SrAl3ErSiO3N4 (hexagonal, P63mc, 26 atoms per cell, single crystal) | experimental | cell volume 314.1 Å³, or 12.08 Å³ per atom
CoH20C6N2O12 (P-1, 41 atoms per cell, 298 K, diffraction) | experimental | cell volume 349.5 Å³, or 8.52 Å³ per atom
Fe3C (Pnma, Z = 4, diffraction) | experimental | cell volume 153.4 Å³, or 9.59 Å³ per atom
SrTa2O6 (Pnma, 36 atoms per cell, diffraction) | experimental | cell volume 472.5 Å³, or 13.12 Å³ per atom
Sr2GeN2 (Cmce, 40 atoms per cell, single crystal, 173 K, single-crystal X-ray diffraction) | experimental | cell volume 757 Å³, or 18.93 Å³ per atom
MnPtSi (Pnma, 12 atoms per cell, powder XRD) | experimental | cell volume 173.5 Å³, or 14.46 Å³ per atom
CuLaO2 (delafossite, R-3m, hexagonal axes, 12 atoms per cell) | experimental | cell volume 217.4 Å³, or 18.12 Å³ per atom
EuPd3S4 (cubic NaPt3O4 type, Pm-3n, 16 atoms per cell, 300 K, powder XRD) | experimental | cell volume 297.9 Å³, or 18.62 Å³ per atom
MgCu2SiS4 (Pmn21, Z = 2, single crystal, single-crystal X-ray diffraction) | experimental | cell volume 301.3 Å³, or 18.83 Å³ per atom
KH2AsO4 (tetragonal, I-42d, 32 atoms per cell, 327 K) | experimental | cell volume 417.9 Å³, or 13.06 Å³ per atom
C6H14O5 (C2, Z = 2, 296 K, diffraction) | experimental | cell volume 395.9 Å³, or 7.92 Å³ per atom
NaPO3 (P21/c, Z = 8, diffraction) | experimental | cell volume 524.9 Å³, or 13.12 Å³ per atom
SrBrF (P4/nmm, Z = 2) | experimental | cell volume 130.5 Å³, or 21.75 Å³ per atom
CoNb4P (Nb4CoSi type, P4/mcc, Z = 2, X-ray diffraction) | experimental | cell volume 187 Å³, or 15.58 Å³ per atom